Simulation summary

calcium uranium silicide CaUSi4 (space group I-4m2) by r2SCAN -> density of states within about 0.4 eV of the Fermi level 0.698 states/eV per atom, spin polarisation near the Fermi level 26.48 %, largest spin moment on one atom 2.106 μB
actinium neptunium oxide Ac6NpO12 (space group R-3) by r2SCAN+U -> sizes of spin moments (with spin-orbit coupling, Np) 1.00 μB, net spin moment (with spin-orbit coupling) 0.94 μB per formula unit
Cu3NiO9P2 (space group P2_1/c), neutral V_O, 4e site (0.32, 0.06, 0.42), under O-rich conditions by r2SCAN+U -> defect formation energy 3.10 eV
magnesium niobium oxide MgNb2O6 (space group P4_2/mnm) by HSE06 -> calculated least direct gap 3.62 eV, calculated band gap with spin-orbit coupling 3.58 eV [lab value: MgNb2O6 (Pbcn): optical gap = 4.2 eV (single crystal, 15 K, optical absorption edge)]
ordered Hf2.5Zr0.5Zn2 (space group P4/mmm) by r2SCAN -> states at the Fermi level per eV per atom of its element (Hf 5d) 0.60, states at the Fermi level per eV per atom of its element (Zr 4d) 0.69, states at the Fermi level per eV per atom of its element (Zn 3d) 0.010
La-Mg-Ag compound La2Mg15Ag2 (space group R-3m) by r2SCAN -> energy of formation -0.08 eV per atom
CoGe2N2S2 (space group C2/m), under 2 GPa by revTPSS -> density of states within about 0.2 eV of the Fermi level 0.351 states/eV per atom
TiVN (space group P21/c) by r2SCAN -> permittivity at 633 nm (ε1) 4.2, permittivity at 633 nm (ε2) 24
Y-Zr-Al compound YZr2Al2 (space group P4/mbm) by r2SCAN -> unscreened plasma energy of free electrons 3.74 eV, least unscreened plasma energy over polarisations 2.48 eV, lowest plasmon 15.06 eV, sunlight absorbed by an opaque piece 47 %, daylight through a 10 nm film 35 %, width of hyperbolic range 0.00 eV
As2MoS (space group P-1) by HSE06+D3 -> net moment 0.00 μB per atom
AsGaIn4P4 (space group Imm2) by PET-OMat-S (machine-learned potential) -> energy of formation -0.25 eV per atom
Nb-Rh-Pt compound NbRhPt4 (space group Cmmm), (110) facet, terminated by half a layer of Rh over Pt by r2SCAN -> surface energy 2.42 J/m²
barium palladium oxide BaPdO3 (space group P6_3mc), hole-type charge carriers by HSE06 + spin-orbit coupling -> Seebeck coefficient at 300 K (doping 1e+18 per cm³) 767 μV/K, Seebeck coefficient at 300 K (doping 1e+19 per cm³) 568 μV/K, Seebeck coefficient at 300 K (doping 1e+20 per cm³) 370 μV/K, Seebeck coefficient at 300 K (doping 1e+21 per cm³) 170 μV/K
potassium lead antimonide KPbSb (space group P6_3mc) by r2SCAN + spin-orbit coupling -> valence spin splitting 230 meV, conduction spin splitting 400 meV
beta-Li3O4Ta, Li_Ta, in the growth limit that most favours this defect by r2SCAN with HSE06 band edges -> formation energy with Fermi level at valence band top (charge -4) 14.53 eV
magnesium iron ruthenium phosphide Mg2FeRuP2 (space group Ibam) by r2SCAN -> field gradient Vzz (Mg) -1.76 ×10²¹ V/m², field gradient's asymmetry (Mg) 0.09, quadrupole coupling size (Mg) 8.46 MHz, highest NQR line (Mg) 2.53 MHz, field gradient Vzz (Fe) -1.45 ×10²¹ V/m², field gradient's asymmetry (Fe) 0.48
HfPb2GeO8 (space group Cmm2) by MGGAC -> mean electron mass 0.24 electron masses
1T-HfS2 (space group P-3m1), +0.5% biaxial strain in the (0001) plane by rev-vdW-DF2 -> lowest optical phonon at the zone centre (negative if imaginary) 152.1 cm⁻¹
Hg3S2Se (space group Cc) by GW (G0W0 from HSE06) -> calculated band gap 0.24 eV
CaAg2RhF8 (space group P2/m) by r2SCAN -> resistivity times mean free path along worst axis 188 ×10⁻¹⁶ Ω m², spin polarisation of current -100 %
K2MnSe2 (space group Ibam) by PBEsol+DMFT (remark: not the ground state) -> largest lasting moment of a d shell in the paramagnet 4.742 μB, largest instantaneous moment of a d shell 4.769 μB
Sb2SeTe2 (space group R3m), hole-type charge carriers by HSE06 + spin-orbit coupling -> highest power factor over relaxation time (300 K) 17 ×10¹⁰ W/(m K² s), highest power factor over relaxation time (600 K) 38 ×10¹⁰ W/(m K² s), highest power factor over relaxation time (900 K) 61 ×10¹⁰ W/(m K² s)
Ta2NbSe2S4 (space group Cm), (001) surface by r2SCAN -> adsorption energy of whole NH3 in r2SCAN -0.07 eV
Ba2ClP (space group R-3m) by r2SCAN + spin-orbit coupling (remark: The undoped crystal's own electrons and holes change the coefficient by 10 μV/K or more up to 10¹⁸ per cm³ at 900 K, and the second set's often at heavier doping and lower temperature too. Those values hang on the gap, and on giving electrons and holes the same relaxation time. r2SCAN usually makes a gap too narrow. HSE06 gives these bands a gap of 1.81 eV) -> undoped Seebeck coefficient with scattering by density of states (900 K) -774 μV/K